First-principles data

r2SCAN meta-GGA run on ScCu₃Se₃ [R-3, #148] finished: shear modulus G = 33.1 GPa, E = 86.0 GPa, Poisson ratio (ν) = 0.30, density = 6.07 g cm⁻³, bulk modulus = 70.7 GPa, universal anisotropy index A^U = 0.26 [experimental value: ScCu3Se3 (trigonal, P-3): density = 6.5 g/cm³ (X-ray)]
r²SCAN with HSE06 band edges run on AlZnLa₃S₇ [P6₃, #173], chromium substitutional on zinc (Cr(Zn)) (remark: further charges may be stable) finished: FWHM at 300 K of the luminescence from hole capture by a centre of charge -1 = 0.47 eV
r2SCAN meta-GGA run on IrAc₂LiO₆ [P2₁/c, #14] finished: net spin moment = 0.2 Bohr magnetons per atom
r2SCAN meta-GGA run on Ir₉Ba₄O₂₇ [P-3m1, #164] (remark: the magnetic order is undecided) finished: largest atomic magnetic moment = 0.41 Bohr magnetons, μ0M = 0.02 T, spin polarization ratio at the Fermi energy (absolute value) = 74 %, FM stabilisation energy against the most favourable competing order = -7 meV per magnetic atom
HSE06 hybrid DFT run on Ga₃InO₆ [Cm, #8] finished: computed Eg^dir = 3.61 eV, computed SOC-corrected band gap = 3.35 eV [experimental value: (In0.25Ga0.75)2O3 (alloy): band gap = 4.55 eV (film); In0.5Ga1.5O3 (alloy, monoclinic beta-Ga2O3 type (dominant), C2/m): band gap = 4.55 eV (film)]
r²SCAN+D3(BJ) run on ReMo₂SSe₅ [Cm, #8], at p = 4 GPa finished: unit-cell parameter a = 5.581 Å, unit cell dimension b = 9.675 Å, unit-cell edge length c = 6.444 Å, density = 8.016 g cm⁻³, mean nearest-neighbour distance = 2.446 Å, shortest Se–neighbor distance in the first coordination shell = 2.498 Å
r2SCAN meta-GGA run on Ni₁₄FeTi [P4/mmm, #123] finished: net spin moment = 0.7 Bohr magnetons per atom
r²SCAN with HSE06 band edges run on NbGaO₄ [C2/m, #12], silicon substitutional on gallium (Si(Ga)), growth conditions giving the lowest defect formation energy (remark: further charges may be stable) finished: defect formation energy with EF halfway between the VBM and CBM = -0.46 eV
HSE06 hybrid DFT run on 21R-SiC, interstitial carbon (Cᵢ) finished: (2+/1+) defect level above the top of the valence band = 0.73 eV, (2+/1+) defect level below the bottom of the conduction band = 2.01 eV, (1+/0) defect level above the top of the valence band = 1.57 eV, (1+/0) defect level below the bottom of the conduction band = 1.16 eV
r2SCAN meta-GGA run on Ba3SrGa [P42/mnm] finished: mean atomic volume = 51 Å³/atom
r2SCAN meta-GGA run on Al₂Mg₉Ba [I4₁/amd, #141] finished: ρ × λ (worst axis) = 30.9 ×10⁻¹⁶ Ω m²
PBEsol+DMFT run on Mn₂Pd₃Fe₃ [Pmmm, #47] (remark: not the ground state) finished: long-time d-shell moment in the paramagnet (maximum over sites) = 3.689 Bohr magnetons, largest instantaneous d-shell magnetic moment = 3.821 Bohr magnetons
TM run on RuMgAs [P-62m, #189] finished: E_form = -0.4 eV per atom
r2SCAN meta-GGA run on Fe₅Nb₂Zr [R-3m, #166] finished: E_form = 0.0 eV per atom
DFT-LDA run on AlCuNiHf [P-3m1, #164] (remark: doubtful: it includes the strain energy of another functional's geometry) finished: E_form = -0.5 eV per atom
MVS run on Zn₂SrBaO₂S₂ [P3m1, #156] finished: electron effective mass = 0.30 m_0
r2SCAN meta-GGA run on PtMgSi [Pnma, #62], (100)-oriented surface, terminated by half a plane of Mg, with half a plane of Mg and Pt beneath finished: surface formation energy = 1.1 J/m2
r2SCAN meta-GGA run on V₂ScYO₈ [I-4m2, #119] finished: powder SHG coefficient = 1.62 pm/V, largest second-harmonic generation d coefficient for all-parallel polarisations = 2.22 pm/V, Miller's delta = 0.045 pm/V
DFT (PBEsol) run on ZnCs₂F₅ [P4/mmm, #123] finished: softest optical mode frequency at q = 0 (negative if unstable) = 53.48 1/cm
r²SCAN with the gap of HSE06, with independent particles run on MgCa₄Sr₅Te₁₀ [R-3m, #166], gap: HSE06, wavelength: 248, period: 100, width: 27, height: 150 finished: 248 nm refractive index (RI) of the film = 2.79, Im(ñ) of the film at 248 nm = 1.58
r²SCAN+rVV10 run on sodium(110) on barium fluoride (111) finished: interfacial separation = 2.47 Å
r²SCAN with spin–orbit coupling run on Sn₂ZnBeAs₄ [I-4, #82] (remark: The undoped crystal's own electrons and holes change the coefficient by 10 μV/K or more up to 10¹⁸ per cm³ at 900 K, and the second set's often at heavier doping and lower temperature too. Those values hang on the gap, and on giving electrons and holes the same relaxation time. r2SCAN usually makes a gap too narrow. HSE06 gives these bands a gap of 1.09 eV) finished: undoped electrical conductivity over relaxation time at 600 K = 0.0031 ×10¹⁸ per Ω m s, undoped electrical conductivity over relaxation time at 900 K = 0.070 ×10¹⁸ per Ω m s
r2SCAN meta-GGA run on Sc₂SbTe [P6₃/mmc, #194] finished: rms Fermi velocity = 3.88 10⁵ m/s, ωp,a = 3.59 eV, plasma energy along the b direction = 3.59 eV, plasma energy along the c direction = 2.01 eV
r²SCAN+U+rVV10 run on MnKCs₂Cl₆ [I4/mmm, #139] finished: μ0M = 0.15 T